DFT results

crystal & space group & expt. & method & result \\
\hline
Mo$_{2}$NCl$_{7}$ & P$\bar{1}$ & - & DFT-HSE06 & calculated E$_{g}$ (direct) 1.45 eV \\
NaBa2GaSe4 & Pnma & - & DFT-HSE06 & calculated E$_{g}$ (direct) 3.09 eV \\
Rb2AgAsS4 & P-1 & - & r²SCAN+rVV10 & calculated E$_{g}$ (direct) 1.93 eV \\
cobalt(II) bromide & P$\bar{3}$m1 & CoBr2 (P-3m1): band gap = 3.0 eV (film, 1 layer, scanning tunnelling spectroscopy) & DFT-HSE06 & calculated E$_{g}$ (direct) 3.54 eV \\
Ac2PH2I & P-3m1 & - & DFT-HSE06 & calculated E$_{g}$ (direct) 2.44 eV; bandgap calculated with spin–orbit coupling (SOC) 2.19 eV; calculated minimum vertical band gap in the presence of SOC 2.40 eV \\
rock-salt CaO & Fm-3m & smallest direct gap = 6.88 eV (NaCl structure, 2 K, at X) & GW (G0W0@r²SCAN) & calculated E$_{g}$ (direct) 6.90 eV; Z$_{VBM}$ 0.77; Z factor at the conduction band edge 0.84 \\
Ba$_{2}$AlSbO$_{6}$ & Fm$\bar{3}$m & - & DFT-HSE06 & calculated E$_{g}$ (direct) 3.27 eV; bandgap calculated with spin–orbit coupling (SOC) 3.26 eV; calculated minimum vertical band gap in the presence of SOC 3.26 eV \\
CuNpCl₆ & C2/m, no. 12 & - & DFT-HSE06 & calculated E$_{g}$ (direct) 2.53 eV \\